DFT results

H₂SO₄ (C2/c)
functional: r²SCAN+rVV10
hydrogen 1s occupation number per atom: 0.4
band center ε_1s − E_VBM of occupied H states: -8.20 eV
sulfur 3p occupation number per atom: 1.3
band center ε_3p − E_VBM of occupied S states: -6.24 eV
oxygen 2p occupation number per atom: 4.8
band center ε_2p − E_VBM of occupied O states: -2.77 eV

CuAsSe (Pnma)
functional: r2SCAN
average volume per atom: 21.4 Å³ per atom
expt.: CuAsSe (Pbcn): volume = 21.29 Å³/atom (diffraction)

Al₆NbZr (P4/mmm), hydrogen interstitial
functional: r2SCAN
binding energy for single-H insertion: -0.23 eV
excess volume of the cell with one added H atom over the pristine cell: 1.2 Å3
Δμ_tot of the cell upon incorporation of a single H atom: 0.00 μ_B

Cu₂Mg₂Ca₃As₄ (P3̄m1)
functional: HISS
electron effective mass: 0.40 m0